Computed values

| crystal | symmetry | system | method | remark | result | measured |
|---|---|---|---|---|---|---|
| Ca2GdRuO6 | Pc | - | DFT-HSE06 | - | calculated min. direct gap 2.89 eV | - |
| HfZrNiP | P21/m | - | DFT-r2SCAN | - | R at λ = 450 nm 43 %; R at λ = 550 nm 42 %; R at λ = 633 nm 46 %; R at λ = 650 nm 46 % | - |
| amorphous SnO2–Ga2O3–WO3 (68.2 mol% SnO2, 17.6 mol% Ga2O3, 14.1 mol% WO3) | - | - | r2SCAN+rVV10 | a learned potential made the glass; this method failed its lab check; its conductivities tend to be low | Allen–Feldman κ at 100 K 0.411 W m⁻¹ K⁻¹; Allen–Feldman κ at 150 K 0.554 W m⁻¹ K⁻¹; Allen–Feldman κ at 200 K 0.654 W m⁻¹ K⁻¹; Allen–Feldman κ at 250 K 0.724 W m⁻¹ K⁻¹; Allen–Feldman κ at 400 K 0.837 W m⁻¹ K⁻¹; Allen–Feldman κ at 500 K 0.873 W m⁻¹ K⁻¹ | - |
| Y4AsBiSb2 | Cmmm | - | DFT-r2SCAN | - | formation enthalpy -1.4 eV per atom | - |
| CdSc2S4 thiospinel | - | - | DFT-r2SCAN | - | α_e 0.874; electron polaron binding energy 37 meV; effective mass of the electron polaron 0.36 m₀; hole polaron coupling constant (Froehlich alpha) 1.45; hole-polaron binding energy E_b 63 meV; h⁺ polaron eff. mass 1.2 m₀ | - |
| Nb6BiSb | F4132 | - | DFT-r2SCAN | - | formation enthalpy -0.2 eV per atom | - |
| K3BiCd2O6 | C2/m | - | r2SCAN shifted to the HSE06 gap | - | long-wavelength refractive index 1.95; ion-clamped dielectric constant 3.81; index of refraction at 589 nm 2.02; birefringence in the long-wavelength limit 0.081; refractive-index anisotropy at 589 nm 0.092; absorption threshold for vertical transitions at α = 1 μm⁻¹ 3.11 eV | - |
| Ba2Ho(BO3)2Cl | P21/m | - | DFT-r2SCAN | - | occupation n_2p per O atom 5.0; normalized first moment of the occupied O 2p projected density of states about the VBM -2.40 eV; occupation n_3p per Cl atom 5.8; normalized first moment of the occupied Cl 3p projected density of states about the VBM -2.13 eV | - |
| Pd5Cu4 | I4/mmm | -1% biaxial strain in the (100) plane | DFT-PBEsol | - | mean density of states in a window of roughly ±0.2 eV centred on E_F 0.790 states/eV per atom; energy relative to the unstrained structure 2.294 meV atom⁻¹; mean biaxial stress (tension positive) -2.793 GPa | - |
| LiTiNiAl | F-43m | - | DFT-r2SCAN | - | VB1–VB2 splitting 0.12 eV | - |
| ZrIr6Ga5 | Cmmm | - | DFT-r2SCAN | - | mean Bader atomic volume of zirconium 11.3 Å3; mean Bader atomic volume of iridium 18.6 Å3; mean Bader atomic volume of gallium 10.4 Å3 | - |
| Ti2Pt9Zn | P4/mmm | - | DFT-r2SCAN | - | Fermi-level density of states 0.54 per eV per atom | - |
| C21H15NS | P-1 | - | r2SCAN+rVV10 | - | m_e* (2° from [100]) 1.5 m₀; conduction-band effective mass at 15° to the b direction 5.3 m₀; electron effective mass at 3° from c* 24 m₀ | - |
| BAl2N3 | Imm2 | - | DFT-HSE06 | - | calculated bandgap energy 4.3 eV | - |
| (Ta0.375V0.625)2O5 | C2/c | randomly substituted solid solution | DFT-r2SCAN | - | alloy mixing energy E_mix 18.3 meV atom⁻¹; enthalpic interaction parameter 0.273 eV per shared site; D_calc 6.07 g/cc; volume expansion relative to Vegard's rule 0.7 % | - |
| Ba2Co(BO3)2 | C2/m | - | r2SCAN+U | - | occupation n_5p per Ba atom 5.9; normalized first moment of the occupied Ba 5p projected density of states about the VBM -11.11 eV; occupation n_3d per Co atom 7.2; normalized first moment of the occupied Co 3d projected density of states about the VBM -2.51 eV; occupation n_2p per B atom 1.1; normalized first moment of the occupied B 2p projected density of states about the VBM -4.67 eV | - |
| LiTl2TiBr6 | C2/m | - | DFT-HSE06 | - | calculated min. direct gap 2.63 eV; calculated band gap with SOC 2.42 eV | - |
| interface of β-Al1.25In0.25Ga0.5O3 with β-AlGaO3, coherently strained to (−201)-oriented β-Ga2O3 | - | - | a dielectric-dependent hybrid+SOC | - | conduction-band edge of β-AlGaO3 above that of β-Al1.25In0.25Ga0.5O3 0.030 eV; calculated E_g(β-Al1.25In0.25Ga0.5O3) 5.958 eV; calculated E_g(β-AlGaO3) 6.054 eV | - |
| Zr2Ru3Ga2 | C2/m | - | DFT-r2SCAN | - | Im ε_inter at ħω = 3 eV 21; Im ε_inter at ħω = 5 eV 12 | - |
| TaVW2 | F-43m | - | DFT-r2SCAN | - | volume-normalized absorption cross section of a small nanosphere in water (400–700 nm) 12 μm²/μm³; volume-normalized absorption cross section of a small nanosphere in water (700–1350 nm) 5.3 μm²/μm³ | - |
| BaCN2 | Pnma | - | DFT-r2SCAN | - | formation enthalpy -0.9 eV per atom | BaCN2 (phase not stated): formation enthalpy -63.6 kcal/mol (298 K) |
| Cu2CdO4 | I41/amd | - | DFT-r2SCAN | - | electric field gradient (EFG) V_zz at copper nuclei -16.0 ×10²¹ V/m²; Cu quadrupolar asymmetry parameter η_Q 0.21; magnitude of the Cu quadrupole coupling constant 85.3 MHz; highest Cu NQR frequency 43.0 MHz; electric field gradient (EFG) V_zz at cadmium nuclei -10.3 ×10²¹ V/m²; Cd quadrupolar asymmetry parameter η_Q 0.00 | - |
| PbVO3Cl | Pnma | on the r2SCAN+rVV10 structure | r2SCAN+rVV10 with independent particles and HSE06's gap, where absorption reaches 1 per μm | by direct transitions alone, 0.16 eV above the indirect gap | calculated optical band gap energy 3.34 eV | band gap 2.25 eV (powder, diffuse reflectance) |
| Ru2Rh3Co5 | P3m1 | Ni substituting for Ru (site 2 of 2), 16.7% Ni | DFT-r2SCAN | - | a 2.623 Å; c lattice constant 20.71 Å; mean distance between the dopant and its 12 nearest neighbours 2.593 Å; atomic volume change ΔΩ/Ω_0 -0.945 % | - |
| CdPdF6 | R-3 | Cd vacancy | r2SCAN with HSE06 band edges | further charges may be stable | acceptor level (0/-) above E_v 1.69 eV; acceptor level (0/-) below E_c 2.39 eV; double acceptor level (-/2-) above E_v 2.31 eV; double acceptor level (-/2-) below E_c 1.77 eV | - |
| TiCu4Zn3 | P4/mmm | - | DFT-r2SCAN | - | electric field gradient (EFG) V_zz at titanium nuclei -1.21 ×10²¹ V/m²; Ti quadrupolar asymmetry parameter η_Q 0.00; magnitude of the Ti quadrupole coupling constant 7.22 MHz; highest Ti NQR frequency 1.55 MHz; electric field gradient (EFG) V_zz at copper nuclei 0.43 ×10²¹ V/m²; Cu quadrupolar asymmetry parameter η_Q 0.34 | - |
| amorphous Fe61Ti9B7P23 (at.%) | - | - | DFT-r2SCAN | a learned potential made the glass | material density 6.511 g/cc; energy of formation ΔE_f -0.239 eV per atom | - |
| C12H16O3 | P21 | - | r2SCAN+rVV10 | - | mean atoms-in-molecules (AIM) charge on C 0.14 e; mean atoms-in-molecules (AIM) charge on H 0.12 e; mean atoms-in-molecules (AIM) charge on O -1.20 e | - |
| Sr(ClO4)2·9H2O | Cmcm | - | r2SCAN+rVV10 | - | calculated bandgap energy 6.2 eV | - |
| SnSeO | P31 | +0.5% biaxial strain in the (0001) plane | DFT-r2SCAN | - | (0001) out-of-plane strain -0.334 % | - |
| Pt2SnS3 | P-3m1 | - | DFT-r2SCAN | - | mean atomic volume 20 A^3/atom | - |
| CeHfTi2O8 | I-4 | - | DFT-HSE06 | - | calculated bandgap energy 3.5 eV | - |